First-principles data

G0W0 with the Bethe-Salpeter equation (from r2SCAN) gives RbLi3BeO3 (Cmcm) a computed optical band gap (G0W0-BSE) of 6.44 eV, a lowest direct excitonic transition energy from G₀W₀ and the Bethe–Salpeter equation of 6.53 eV and a computed exciton binding energy Eb accounted for in the optical band gap of 0.84 eV.

G0W0 with the Bethe-Salpeter equation (from r2SCAN) gives orthorhombic BeSiO3 (Pbcm) (remark: estimated for the indirect exciton, with the direct one at 8.57 eV) a computed optical band gap (G0W0-BSE) of 8.37 eV.

G0W0 with the Bethe-Salpeter equation (from r2SCAN) gives calcite-type gallium borate (R-3c) a computed optical band gap (G0W0-BSE) of 6.76 eV, a lowest direct excitonic transition energy from G₀W₀ and the Bethe–Salpeter equation of 6.76 eV and a computed exciton binding energy Eb accounted for in the optical band gap of 0.51 eV.

G0W0 with the Bethe-Salpeter equation (from r2SCAN) predicts that Ca2P2S6 (P21/c) has a computed optical band gap (G0W0-BSE) of 4.41 eV, a lowest direct excitonic transition energy from G₀W₀ and the Bethe–Salpeter equation of 4.45 eV and a computed exciton binding energy Eb accounted for in the optical band gap of 0.52 eV.

G0W0 with the Bethe-Salpeter equation (from r2SCAN) predicts that tetragonal BaCO3 (barium carbonate) (P41212) has a computed optical band gap (G0W0-BSE) of 5.84 eV, a lowest direct excitonic transition energy from G₀W₀ and the Bethe–Salpeter equation of 5.86 eV and a computed exciton binding energy Eb accounted for in the optical band gap of 2.19 eV.

G0W0 with the Bethe-Salpeter equation (from r2SCAN) gives CsK2Ho(PO4)2 (P-3m1) (remark: estimated for the indirect exciton, with the direct one at 7.56 eV; 4f levels left out) a computed optical band gap (G0W0-BSE) of 7.40 eV.

G0W0 with the Bethe-Salpeter equation (from r2SCAN) gives ilmenite-type magnesium metagermanate (R-3) (remark: estimated for the indirect exciton, with the direct one at 6.70 eV) a computed optical band gap (G0W0-BSE) of 6.57 eV. Experimentally, MgGeO3 (Pbca) has an optical gap of 5.68 eV (polycrystal, 295 K, diffuse reflectance).

G0W0 with the Bethe-Salpeter equation (from r2SCAN) gives tetragonal Cs2SrCaBr6 (I4/m) a computed optical band gap (G0W0-BSE) of 6.47 eV, a lowest direct excitonic transition energy from G₀W₀ and the Bethe–Salpeter equation of 6.49 eV and a computed exciton binding energy Eb accounted for in the optical band gap of 0.87 eV.